| Formula | Space group | System | Functional | Atomic volume [Å³/atom] | lab value |
|---|---|---|---|---|---|
| Cs3AgSe | P21/m | - | r²SCAN+rVV10 | 42 | - |
| Au3In2Sb | Cmcm | - | DFT-r2SCAN | 23 | - |
| MgRhF6 | C2/m | - | r²SCAN+rVV10 | 12 | - |
| BaSc21B24Sb6N6 | P-62m | - | DFT-PBEsol | 13 | - |
| Rb2Hg2Bi | Immm | - | r²SCAN+rVV10 | 36 | - |
| Mg2Si | Fm-3m | at 3 GPa | PET-MAD-S 1.6 (machine-learned potential) | 20 | Mg2Si (Fm-3m) at ambient pressure: volume 21.22 Å³/atom (diffraction) |
| C7H4Cl5FOTi | P21/c | - | r²SCAN+rVV10 | 15 | - |
| LaMg2Zn3 | P6/mmm | - | DFT-r2SCAN | 20 | - |
| SnAu | P6/mmm | periodic 1/1 multilayer | r²SCAN-L | 23 | SnAu (P63/mmc): volume 22.35 Å³/atom (diffraction) |
| W2Al | I4/mcm | - | PET-OMat-S (machine-learned potential) | 16 | - |
| Y3Pd4Zn4 | Immm | - | DFT-r2SCAN | 19 | - |
| IrAuS4 | P2/m | - | DFT-HSE06 | 19 | - |
| Cs2PbCl2At2 | I4/mmm | pressurized to 1.5 GPa | rSCAN | 42 | - |
| YNbFe4 | F-43m | - | DFT-r2SCAN | 15 | - |
| Cs2LiCmI6 | Fm-3m | - | r²SCAN+rVV10 | 43 | - |
| CsDySiS4 | P212121 | - | r²SCAN+rVV10 | 26 | volume 26.71 Å³/atom (diffraction) |
| MgCu2-type ScNi2 | - | - | rVV10 | 14 | volume 13.84 Å³/atom (diffraction) |
| U2N2S | P-3m1 | - | DFT-r2SCAN | 17 | - |
| Rb7EuFe6O2(PO4)8 | P-1 | - | r²SCAN+U | 15 | - |
| WGaSi | P3212 | - | DFT-r2SCAN | 14 | - |
| CaPtAl | P4/nmm | - | AM05 | 21 | CaPtAl (Pnma): volume 19.82 Å³/atom (293 K, diffraction) |
| Cs5AgS2 | P21/c | - | DFT-r2SCAN | 45 | - |
| B2Al4P3As3 | P3m1 | - | PET-OMAD-S (machine-learned potential) | 18 | - |
| Co2VTe3 | P21/m | - | r²SCAN+rVV10 | 23 | - |